First-principles data

formula  space group  theory  result  observed
V$_6$W$_5$Cr  No. 71  DFT-r2SCAN  compression modulus 223 GPa  -
BaAg$_2$  No. 65  DFT-PBEsol  V/N 28.2 Å3/atom  BaAg2 (Imma): volume = 28.16 Å³/atom (diffraction)
InGa3Se3S  Pm  r2SCAN+D4  electron effective mass 0.17 m₀  -
CuGaTeSe  No. 24  r2SCAN+rVV10  V/N 24.2 Å3/atom  -
CsMnP  No. 129  r2SCAN+rVV10  shear modulus 21.4 GPa; elastic modulus (E) 49.9 GPa; negative ratio of transverse to axial strain 0.17; crystallographic density D$_x$ 4.60 g/cc; bulk modulus (K) 22.8 GPa; elastic anisotropy (universal index) 1.5  -
CdInPS  No. 160  r2SCAN and r2SCAN+rVV10  maximum Pockels coefficient r$_{max}$ 3.09 pm/V; largest product of the cubed refractive index and the Pockels coefficient 59.9 pm/V; max. EO figure of merit n³r/ε$_r$ (ε$_r$ parallel to the field) 5.55 pm/V  -
HfZrNi2Ge2  Pmn21  DFT-r2SCAN  V/N 15.3 Å3/atom  -
ScPd$_4$Sn  No. 12  DFT-r2SCAN  real part of the dielectric constant at a wavelength of 633 nm 0.10; imaginary part of the dielectric function at 633 nm 14  -